Calculated properties

DFT-HSE06 run on CuV2O6 (copper metavanadate) in Cmmm, No. 65 finished: computed least direct gap = 3.74 eV, density = 3.17 g/cm³, energy above competing phases = 22 meV/atom
DD-r2SCANH with spin-orbit coupling run on tetragonal BaTiO3 in P4mm, on the r2SCAN structure finished: computed least direct gap = 4.18 eV [experiment: smallest direct gap 3.13 eV (tetragonal, single crystal, 298 K, from k^2 extrapolation, optical absorption edge)]
DFT-HSE06 run on Ba2V2OSe2F2 in I4/mmm finished: computed least direct gap = 2.59 eV
r2SCAN+rVV10 run on cotunnite-type lead bromide finished: computed least direct gap = 3.66 eV, computed band gap with spin-orbit coupling = 2.89 eV [experiment: optical gap 3.93 eV (8 K, two-photon excitation spectroscopy), band gap 4.1 eV (8 K, two-photon excitation spectroscopy)]
r2SCAN+rVV10 run on GeO (germanium monoxide) in Pbcm, No. 57 finished: computed least direct gap = 3.01 eV
r2SCAN+U run on K3ZnNi2F9 in P4/mmm finished: computed least direct gap = 4.82 eV
DFT-HSE06 run on CsLi2Br2Cl in Cmcm, No. 63 finished: computed least direct gap = 6.09 eV, computed band gap with spin-orbit coupling = 5.97 eV
DFT-HSE06 run on Cs3KAu2As2 in Pm finished: computed least direct gap = 1.45 eV, computed band gap with spin-orbit coupling = 1.32 eV, computed least direct gap with spin-orbit coupling = 1.40 eV
DFT-HSE06 run on Tl3Y(BO3)2 in P-3m1, No. 164 finished: computed least direct gap = 3.54 eV, computed band gap with spin-orbit coupling = 3.27 eV, computed least direct gap with spin-orbit coupling = 3.37 eV
HSE06 with spin-orbit coupling run on wittichenite BiCu3S3, at the r²SCAN equilibrium geometry finished: computed least direct gap = 1.41 eV [experiment: BiCu3S3 (P212121): smallest direct gap 1.18 eV (film, 80 K, optical absorption onset)]
PBE0 run on Mn2O3 in Pbca finished: computed least direct gap = 3.04 eV [experiment: Mn2O3 (ζ, perovskite, P-1): band gap 0.45 eV (direct)]
DFT-HSE06 run on NaZnPO4 (sodium zinc phosphate) in P2_1/c, No. 14 finished: computed least direct gap = 5.90 eV, computed band gap with spin-orbit coupling = 5.86 eV
DFT-HSE06 run on C10H6OS2 in P2_12_12_1, No. 19 finished: computed least direct gap = 3.23 eV, computed band gap with spin-orbit coupling = 3.23 eV
DFT-HSE06 run on Cr2UO6 in P-31m, No. 162 finished: computed least direct gap = 2.74 eV
DFT-HSE06 run on Na2Li3TlBr6 in C2/m, No. 12 finished: computed least direct gap = 4.44 eV, computed band gap with spin-orbit coupling = 3.43 eV, computed least direct gap with spin-orbit coupling = 4.23 eV
DFT-r2SCAN run on Ga2SeS2 in Cc, No. 9 finished: computed least direct gap = 2.13 eV